Computed values

| crystal | space group | case | method | remark | result | observed |
|---|---|---|---|---|---|---|
| Li7NbN4 | No. 121 | - | HSE06 | - | computed least direct gap 4.68 eV | - |
| CaFe11O16 | No. 1 | - | r2SCAN+U | the magnetic order is undecided | magnetic moment 0.00 μB per atom | - |
| LaTc4Si2 | No. 65 | - | r²SCAN | - | magnetic moment 0.00 μB per atom | - |
| zinc-blende ZnS | F-43m | at 2.5 GPa | HSE06@PBE | - | computed band gap 3.58 eV | ZnS (β, F-43m) at ambient pressure: band gap 3.54 eV (300 K) |
| TlSbS2 (thallium antimony sulfide) | No. 8 | - | r2SCAN+rVV10 | - | volume 25.5 Å³ per atom | TlSbS2 (P-1): volume 26.66 Å³/atom (diffraction) |
| BaTeF6 | No. 43 | - | r²SCAN | - | static dielectric constant 7.9 | - |
| ordered Mg0.5Hg0.5S | No. 115 | - | PBEsol | without LO-TO splitting | highest zone-center phonon 347 cm⁻¹ | - |
| MnCo3N | Pm-3m | - | r²SCAN | - | density 7.76 g/cm³; energy above competing phases 86 meV/atom; cohesive energy 4.59 eV/atom; states at Fermi level 0.22 per eV per atom | - |
| MoTaC2 | P-3m1 | - | PBEsol | - | volume 10.9 Å³ per atom | - |
| VNb2CN2 | No. 139 | - | PET-MAD-S 1.6 (machine-learned potential) | - | lowest optical phonon at the zone centre (negative if imaginary) 107.1 cm⁻¹ | - |
| Hf2W3Al | No. 166 | - | r²SCAN | - | density 14.54 g/cm³; cohesive energy 6.86 eV/atom; states at Fermi level 0.955 per eV per atom | - |
| CuMnSeI | I212121 | - | r²SCAN | - | largest altermagnetic splitting 0.29 eV; mean altermagnetic splitting 0.062 eV; lead of the best altermagnetic order over the best other 10.7 meV per magnetic atom | - |
| SnSe2 (tin diselenide) | - | 2D sheet, two layers, parallel, Se over Sn | PBE+D3(BJ) | - | binding energy of the two layers 0.300 J/m² | - |
| ordered Ta0.5Nb0.5C | No. 123 | - | PBE | without LO-TO splitting | highest zone-center phonon 606 cm⁻¹ | - |
| δ′-dititanium nitride | No. 141 | C atom occupying a N lattice site, 10% C | r²SCAN | - | density of states within about 0.4 eV of the Fermi level 0.446 states/eV per atom | - |
| RbK2As | No. 225 | - | AFQMC on cohesion (with the RPA's size correction) | - | cohesive energy by AFQMC 1.76 eV per atom; share of the cohesive energy that comes from correlation 62 % | - |